According to r2SCAN+rVV10, RbAlP2S7 [C2] has a formation enthalpy of -0.8 eV atom⁻¹.

According to GGA-PBEsol, Ga2NP [R3m] (under biaxial strain of +3% in the (0001) plane) has a frequency of the lowest Γ-point optical mode (negative values denote imaginary frequencies) of 66.62 cm^-1.

According to r²SCAN, a BaMn3P3O12(1 1 0) slab [Imma] (top layer a half-occupied layer of Mn, then O) has an azimuthally averaged tensile surface stress of 0.5 N/m.

According to r²SCAN, the Ti-Ni-Pt compound Ti6Ni5Pt [P-1] has a density of states at the Fermi energy of 0.79 per eV per atom.

At the r²SCAN level, the Ir-Hf-Al compound Ir2HfAl [P4/mmm] shows a σ_abs/V for a small spherical nanoparticle in water at λ = 400–700 nm of 12 μm²/μm³ and a σ_abs/V for a small spherical nanoparticle in water at λ = 700–1350 nm of 9.0 μm²/μm³.

According to r2SCAN+rVV10, CuGaI2Br2 [C2] has a Vzz(Br) of 34.4 ×10²¹ V/m², a η of the EFG at Br of 0.60, a magnitude of CQ(Br) of 257 MHz and a position of the highest-frequency peak in the bromine NQR spectrum of 136 MHz.

Measurements on As4S4 (C2/c) find a formation enthalpy of -134.7 kJ/mol (298.15 K, fluorine bomb calorimetry). According to r2SCAN+rVV10, arsenic(II) sulfide [C2/c] has a formation enthalpy of -0.2 eV atom⁻¹.

According to r²SCAN, BaRuF6 (barium ruthenium fluoride) [P-1] has a bulk modulus K of 42 GPa.

At the r²SCAN level, a (1 1 0) slab of Sc3AlO (scandium aluminum oxide) [Pm-3m] (top layer ScAlO, then 2 Sc and, on the other side, top layer 2 Sc, then ScAlO) shows a mean surface energy γ of 1.66 J/m2 and a directionally averaged mean tensile surface stress f of 1.6 N/m.

According to r²SCAN, Sr2Pt4Ga3As (strontium platinum gallium arsenide) [P-4m2] has a computed Eg^SOC of 0.00 eV.

According to r2SCAN shifted to the HSE06 gap, SrSnV2O8 (strontium tin vanadium oxide) [C2/c] has a long-wavelength limit of the optical refractive index n∞ of 1.91, an ε∞ of 3.65, a refractive index at 589 nm of 1.96, a birefringence Δn at long wavelengths of 0.091, a birefringence at 589 nm of 0.096 and an Abbe value of 29.

According to r²SCAN, the Y-Cu-In compound YCuIn [P-62m] has a shear modulus G of 45 GPa and a Young's modulus of 114 GPa.

At the r2SCAN+rVV10 level, FrTlCl3 (francium thallium chloride) [R-3] shows an electron effective mass m* of 0.33 mₑ.

At the r2SCAN+rVV10 level, BaCeBr6 [Cc] shows a mean energy of the filled bromine 4p states measured from the valence band edge of -1.20 eV.

According to r²SCAN, D019 WIr3 [P63/mmc] has a magnetization M of 0.0 μB/atom.

According to HSE, SrZrN2 [I-42d] has a computed bandgap of 3.2 eV.